PBE run on N3Ta2Ti in P-6m2 finished: volume = 10.6 Å³ per atom
LDA run on H8Rh3 in Pm-3m finished: TDDFT reflectance at 58.4 nm = 16.7 %, TDDFT reflectance at 30.4 nm = 1.21 %, absorption length at 58.4 nm (TDDFT) = 8.1 nm, absorption length at 30.4 nm (TDDFT) = 16.7 nm
r2SCAN+D4 run on BrF5Hg3 in Cm finished: D_calc = 8.52 g/cm^3
HSE06 run on AsCaSbTh in R3m finished: volume = 30.0 Å³ per atom
PBEsol run on wurtzite ZnS in P63mc, -2% uniaxial strain along [0001] finished: lowest ω_opt(Γ) (< 0 if imaginary) = 65.38 cm-1, average κL at 300 K = 40.99 W m-1 K-1, κL perpendicular to c at 300 K = 41.34 W m-1 K-1, c-axis lattice thermal conductivity at 300 K = 40.28 W m-1 K-1, mean κ_lat of the monoisotopic crystal at T = 300 K = 47.08 W m-1 K-1; vs experiment: unstrained ZnS (F-43m): thermal conductivity = 27 W/(m K) (300 K); unstrained ZnS (wurtzite, P63mc): thermal conductivity = 27 W/(m K) (in the basal plane); unstrained ZnS (zincblende, F-43m): thermal conductivity = 0.264 W/(cm K) (273 K)
r²SCAN run on CsCu2P2Rb3 in Pm finished: D_calc = 3.97 g/cm^3, cohesive energy per atom = 2.58 eV/atom
PBE+D3 run on CdTe in Cmc21 finished: harmonic average of the effective mass of holes over crystal directions = 0.190 m_0; vs experiment: CdTe (zincblende, F-43m): hole mass = 0.63 m_e (300 K)
r²SCAN run on Ca5N in P-3m1 finished: E_form = -0.40 eV/atom
PBE run on AlOCl in Pmmn finished: volume = 17.2 Å³ per atom; vs experiment: volume = 16.71 Å³/atom (diffraction)
r2SCAN0 run on cesium tetrafluoroaluminate in P4/mmm finished: calculated Eg = 10.87 eV
r²SCAN run on FeSbAs in Pmn21 finished: D_calc = 7.57 g/cm^3, total density of states (TDOS) at EF = 0.58 per eV per atom
r2SCAN+rVV10 run on CsAgBrCl in P4/nmm finished: calculated Eg = 2.87 eV
PET-OMat-S (machine-learned potential) run on Al3V3P8 in R3 finished: polycrystalline shear modulus in the Voigt-Reuss-Hill approximation = 12.41 GPa, Young's modulus (Voigt–Reuss–Hill average) = 34.65 GPa, c11 = 75.11 GPa, c12 = 47.93 GPa, c13 = 49.27 GPa, c33 = 60.63 GPa
SCC-DFTB (tight binding) run on hcp silver, initial structure: hcp finished: volume = 19.3 Å³ per atom; vs experiment: volume = 17.81 Å³/atom (diffraction)
r2SCAN+U run on Fe3O3(AsO4) in R3m finished: volume = 12.1 Å³ per atom
r2SCAN+U run on KFeTiO4 in Pc finished: volume = 18.3 Å³ per atom
r2SCAN+rVV10 run on CsMgP in P4/nmm finished: electron DOS mass = 0.56 m_0, minimum directional electron effective mass = 0.37 m_0, electron effective mass in the heaviest direction = 1.37 m_0, energy of the next band above the CBM at the same k-point, relative to the CBM = 0.66 eV, DOS effective mass md* for holes = 3.06 m_0, lowest hole effective mass in any crystal direction = 0.72 m_0
r2SCAN+U run on orthorhombic rubidium ferrite finished: total magnetic moment per atom = 0.00 μB/atom
r²SCAN run on CuIrPtRu in P4mm finished: lowest ω_opt(Γ) (< 0 if imaginary) = 95.94 cm-1
LDA run on Fe3Ga2Ge3 in P-4n2 finished: D_calc = 8.58 g/cm^3
r²SCAN run on fcc copper, (001) in-plane biaxial strain of +0.75% finished: ρph(300 K) in the ab plane = 1.715 micro-ohm cm, phonon contribution to the c-axis resistivity at 300 K = 1.726 micro-ohm cm, total EPC strength λ = 0.126, electron mean free path (EMFP) at 300 K = 39.64 nm; vs experiment: unstrained Cu (Fm-3m): electron–phonon coupling constant = 0.13 (tunnelling); unstrained Cu (cubic, Fm-3m): resistivity = 1.68 μΩ cm (293 K); unstrained Cu (fcc, Fm-3m): resistivity = 1.7 μΩ cm (293 K)
the Bethe-Salpeter equation (on r2SCAN's bands) run on F5HKP in P4/nmm, gap: G0W0 finished: Eb^BSE (lowest singlet exciton) = 2.608 eV, first bright exciton energy above S1 = 40 meV, energy difference ΔE between the first non-dark singlet state and the lowest singlet state = 40 meV, first bright exciton's total oscillator strength = 2.09 per nm³, oscillator strength f of the lowest-energy bright exciton, maximized over light polarization = 6.3 per nm³, singlet–triplet energy gap ΔEST = 1078.7 meV
HSE06 run on BeThO3 in P21/m finished: calculated Eg = 5.78 eV
r2SCAN+rVV10 run on InCrS3 in R3c finished: D_calc = 4.55 g/cm^3, E_compound − E_competing phases = 49 meV per atom, cohesive energy per atom = 3.99 eV/atom
r2SCAN+rVV10 run on K2NiF4-type Ba2S4Zr finished: D_calc = 4.23 g/cm^3, E_compound − E_competing phases = -2 meV per atom, cohesive energy per atom = 5.50 eV/atom
PBE+D3(BJ) run on MoS2Te2W in Pm, isolated sheet, N = 2 layers finished: cleaving energy = 0.56 J m⁻²
a learned potential, quasi-harmonic to first order, on a structure that the potential relaxed and DFT didn't run on InLi2Na in Fm-3m finished: average linear thermal expansion coefficient at 300 K (machine-learning potential) = 34.7 ppm/K, thermodynamic Grüneisen parameter at 300 K computed with a machine-learned interatomic potential = 1.41, MLIP-predicted isochoric thermal pressure coefficient at 300 K = 2.53 MPa/K, a-axis CTE at 300 K (MLIP) = 34.7 ppm/K, b-axis CTE at 300 K (ML potential) = 34.7 ppm/K, αc (300 K, MLIP) = 34.7 ppm/K
HSE06 run on bismuth tantalate in Pnna finished: calculated direct gap Eg^dir = 4.56 eV, calculated band gap with SOC = 4.26 eV, D_calc = 9.05 g/cm^3, E_compound − E_competing phases = -34 meV per atom; vs experiment: BiTaO4 (phase not stated): band gap = 2.7 eV, density = 9.149 g/cm³ (from XRD lattice parameters); BiTaO4 (P-1): band gap = 3.06 eV (powder, UV-vis diffuse reflectance)
PBE run on As5CsTh4 in R-3m finished: calculated Eg = 0.00 eV
r2SCAN+rVV10 run on LiB2C2 in P-3m1 finished: largest principal value of the plasma frequency tensor = 6.46 eV, largest minus smallest principal plasma frequency = 0.97 eV
SevenNet-l3i5+D3(BJ) (machine-learned potential) run on zincblende indium phosphide in F-43m, under uniaxial strain of +2.4% in the [111] direction, other dimensions fixed finished: strain energy = 5.663 meV per atom, σ (uniaxial, tension positive) = 2.897 GPa
r2SCAN+U+rVV10 run on Br6Mn2Ti in P-31m finished: volume = 26.9 Å³ per atom